Simulation summary

Experimentally, YAsO4 (I41/amd) has a bulk modulus of 142 GPa (zircon, powder, 300 K, high-pressure XRD) and a volume of 12.40 Å³/atom (diffraction). According to AFQMC on the volume (with the RPA's size correction and r²SCAN's curve), zircon-type YAsO4 (I41/amd) has a B_0 (AFQMC) of 136.8 GPa and a V_0 (AFQMC) of 13.03 Å³/atom.